{"formula": "Co₂Ir₁₂Ni", "sg": "I4/m", "case": "+1.6% equibiaxial strain in (001), other strain components zero", "xc": "rMS-RPBEl", "net magnetization [μB per atom]": 0.34}
{"formula": "NZr", "sg": "P-62m", "experiment": "NZr (Fm-3m): bulk modulus = 248 GPa", "xc": "GGA-PBEsol", "compression modulus [GPa]": 223}
{"formula": "Br₆Cd₂LiTl", "sg": "C2/c", "xc": "r2SCAN+rVV10", "formation energy relative to the convex hull [meV per atom]": 100, "cohesive energy (E_coh) [eV/atom]": 2.63, "theoretical density [g/cm³]": 4.64, "formation energy with SOC [eV/atom]": -1.058}
{"formula": "Zn3BeSe4", "sg": "P-43m", "case": "Li on Zn's site, in the growth that favours it most", "xc": "r2SCAN with HSE06 band edges", "remark": "further charges may be stable", "formation energy (E_F = E_g/2) [eV]": -0.23}
{"formula": "Nb2Ru3Ge2", "sg": "R3m", "xc": "r2SCAN + SOC", "remark": "The undoped crystal's own electrons and holes change the coefficient by 10 μV/K or more up to 10¹⁸ per cm³ at 300 K, up to 10¹⁹ at 600 K and up to 10²⁰ at 900 K, and the second set's often at heavier doping and lower temperature too. Those values, of which some even have their sign reversed, hang on the gap, and on giving electrons and holes the same relaxation time. HSE06 gives these bands a gap of 0.69 eV", "ratio of a-axis electrical conductivity to relaxation time at 300 K without doping [×10¹⁸ per Ω m s]": 0.022, "ratio of a-axis electrical conductivity to relaxation time at 600 K without doping [×10¹⁸ per Ω m s]": 0.72, "ratio of a-axis electrical conductivity to relaxation time at 900 K without doping [×10¹⁸ per Ω m s]": 2.9, "undoped conductivity σ along lattice vector c divided by scattering time τ at 300 K [×10¹⁸ per Ω m s]": 0.018, "undoped conductivity σ along lattice vector c divided by scattering time τ at 600 K [×10¹⁸ per Ω m s]": 0.66, "undoped conductivity σ along lattice vector c divided by scattering time τ at 900 K [×10¹⁸ per Ω m s]": 2.8}
{"formula": "glassy (In₂O₃)₀.₆₂₆(ZnO)₀.₃₇₄", "xc": "r2SCAN+rVV10", "remark": "a learned potential made the glass", "optical relative permittivity ε_opt": 4.54, "static dielectric constant ε_0": 16.0}
{"formula": "F₆HKTi", "sg": "P1", "xc": "r²SCAN", "Bader partial charge averaged over K sites [e]": 0.93, "Bader partial charge averaged over Ti sites [e]": 2.52, "Bader partial charge averaged over H sites [e]": 0.75, "Bader partial charge averaged over F sites [e]": -0.70}
{"formula": "Si₅Yb₃", "sg": "P-62m", "xc": "r²SCAN", "ρ × λ (worst axis) [×10⁻¹⁶ Ω m²]": 21.7}
{"formula": "AgCa₂Ni", "sg": "Amm2", "xc": "r²SCAN", "PDOS(E_F) of calcium 3d orbitals per eV per atom of Ca": 0.26, "PDOS(E_F) of nickel 3d orbitals per eV per atom of Ni": 0.42, "PDOS(E_F) of silver 4d orbitals per eV per atom of Ag": 0.026}
{"formula": "AsO₂(100) surface", "sg": "Pnma", "case": "terminated by O (out of 3 O), with As, 2 O (out of 3 O) and As beneath", "xc": "r2SCAN+rVV10", "cleavage energy E_cl [meV/Å^2]": 62.8, "occupied surface-state level above the bulk VBM [eV]": 0.39, "scalar surface stress ½ Tr f (positive if tensile) [N/m]": 0.0}
{"formula": "Si4CGe3", "sg": "Amm2", "case": "at 3 GPa", "xc": "r²SCAN", "density of electronic states g(E) within roughly 0.2 eV on either side of the Fermi level [states/eV per atom]": 0.055}
{"formula": "C15 LaOs₂", "xc": "GGA-PBEsol", "density of electronic states g(E) within roughly 0.2 eV on either side of the Fermi level [states/eV per atom]": 1.286, "C11 [GPa]": 191.2, "C12 [GPa]": 203.5, "C44 [GPa]": 11.06}